First-principles data

1. Se$_{2}$Zr [P-3m1, no. 164], 3 GPa: r²SCAN+D3(BJ) volume per atom 23.7 Å^3/atom
2. F$_{3}$Hg$_{3}$O$_{2}$Tl [Cmc2$_{1}$, no. 36]: HSE theoretical band-gap energy 2.79 eV
3. Pb3ScCl9 [R-3]: r²SCAN volume per atom 28.1 Å^3/atom
4. beta-F$_{2}$Pb: PET-OMAD-S (machine-learned potential) VRH shear modulus G 19.09 GPa, polycrystalline Young's modulus (Hill) 52.34 GPa, C$_{11}$ 95.65 GPa, C$_{12}$ 53.62 GPa, C$_{44}$ 17.90 GPa, Poisson's ratio (Voigt–Reuss–Hill average) 0.371 [expt.: shear modulus 22.43 GPa (fluorite, single crystal, 298 K, Hill average of single-crystal constants, resonance), Young's modulus 60.6 GPa (β), C11 88.8 GPa (cubic, single crystal, 300 K), C12 47.2 GPa (cubic, single crystal, 300 K), C44 20.8 GPa (at room temperature, on a single crystal), Poisson's ratio 0.33 (β)]
5. Cd3ZnS4 [P-4m2]: GGA-PBEsol bulk modulus 65 GPa
6. Li4NiRh3O8 [R-3m]: r²SCAN (remark: the magnetic order is undecided) net magnetization 0.00 μB per atom
7. Ba$_{3}$K$_{2}$P$_{3}$Rb [Amm2, no. 38]: r²SCAN+rVV10 net magnetization 0.00 μB per atom
8. TiOI2 [Imm2]: r²SCAN conduction-band density of states effective mass 2.26 m_e, electron effective mass in the lightest direction 0.44 m_e, maximum directional electron effective mass 11.18 m_e, CB to CB+1 separation ΔE at the CBM k-point 1.09 eV, density of states effective mass of holes m$_{dh}$ 1.96 m_e, smallest principal effective mass of holes 0.32 m_e
9. Li2PdO2 [Immm]: GGA-PBEsol volume per atom 10.3 Å^3/atom [expt.: volume 10.41 Å³/atom (diffraction)]
10. Mg$_{2}$Sb$_{2}$Sr [P-3m1, no. 164]: r²SCAN+rVV10 volume per atom 30.0 Å^3/atom [expt.: volume 29.96 Å³/atom (diffraction)]
11. Ca$_{2}$Cl$_{6}$Mo [Pmm2, no. 25]: r²SCAN+rVV10 formation energy -2.15 eV atom⁻¹
12. SnZnS2 [R3m], sheet, 1 layer: rev-vdW-DF2 cleaving energy 0.29 J m⁻²
13. Br$_{4}$Cl$_{2}$OP$_{2}$ [P-1, no. 2]: r²SCAN+D4 volume per atom 29.6 Å^3/atom
14. BaAuBi [F-43m]: r²SCAN volumetric mass density 8.92 g/cm^3, formation energy ΔE$_{cp}$ relative to the most competing phases 162 meV per atom, E$_{coh}$ per atom 3.35 eV atom⁻¹, DOS at E$_{F}$ 0.02 per eV per atom
15. cubic K$_{3}$Sb: GGA-PBEsol bulk modulus 15 GPa
16. cubic BaSnO3 [Pm-3m]: an optimally tuned hybrid (PBE-based, with a spin-orbit correction) offset of the lowest direct gap above the band gap, calculated with the optimally tuned hybrid 0.38 eV